First-principles data

Cd2GeS4 [I-4] | r²SCAN | mean atomic volume 23.9 A^3/atom
covellite CuS | MACE-MPA-0 (machine-learned potential) | mean atomic volume 17.1 A^3/atom; vs experiment: volume 17.04 Å³/atom (diffraction)
TiRuCu [I4mm] | MACE-MPA-0 (machine-learned potential) | mean atomic volume 14.1 A^3/atom
HfSeH2 [R3m] | AM05 | mean atomic volume 11.6 A^3/atom
Si2CSn [Fmm2], +1.5% (010) biaxial strain | HSE | mean atomic volume 18.9 A^3/atom
MnCdCl6 [R-3m] | r²SCAN+U+rVV10 | mean atomic volume 34.7 A^3/atom
KZnB3H12 [R3] | r²SCAN | mean atomic volume 11.4 A^3/atom; vs experiment: volume 10.85 Å³/atom (100 K, diffraction)
V3CdO7 [Pnma] | r²SCAN+U | mean atomic volume 12.8 A^3/atom
Au2Cu2SnSb [I4mm], -1% biaxial strain in the (001) plane | GGA-PBEsol | mean atomic volume 17.9 A^3/atom
Ba(OH)Br·4H2O [P-1] | r²SCAN+rVV10 | mean atomic volume 11.1 A^3/atom
AlNi4Sc2Si3 [P-4m2] | BEEF-vdW | mean atomic volume 14.3 A^3/atom
CdN6 [C2] | HISS+SOC | mean atomic volume 15.3 A^3/atom
InGaS2Se [Cm], +1.5% biaxial strain in the (001) plane | GGA-PBEsol | mean atomic volume 24.7 A^3/atom
ZrRh2Pd [P4/mmm] | r²SCAN | mean atomic volume 15.4 A^3/atom
SeO3 [Cmcm], P = 4 GPa | HSE06+D3 | mean atomic volume 15.9 A^3/atom; vs experiment: SeO3 (P-421c) at ambient pressure: volume 15.32 Å³/atom (diffraction)
Ti4C3 [Cmmm] | PET-MAD-S 1.6 (machine-learned potential) | mean atomic volume 11.6 A^3/atom
In3Zr3Hf2 [Immm] | r²SCAN | mean atomic volume 22.1 A^3/atom
Cr2RhRuP4 [Pm] | MACE-MPA-0 (machine-learned potential) (remark: not the ground state) | mean atomic volume 13.0 A^3/atom
Cu2Mg2Ba [I4/mmm] | HSE12s | mean atomic volume 24.9 A^3/atom
Sr2IrGa7 [P-4m2] | r²SCAN | mean atomic volume 20.1 A^3/atom
HfSb2 [Pnma] | MACE-MPA-0 (machine-learned potential) | mean atomic volume 23.4 A^3/atom; vs experiment: HfSb2 (Pnnm): volume 24.00 Å³/atom (diffraction)
BaO [F-43m] | GGA-PBEsol | mean atomic volume 25.2 A^3/atom
SnIn [P4/mmm], uniaxially strained by -1% along [100] | GGA-PBEsol (remark: doubtful: the k-mesh, or the interpolation on it, may be too coarse) | mean atomic volume 26.0 A^3/atom
Zn4O3S [I-42m] | r²SCAN | mean atomic volume 13.4 A^3/atom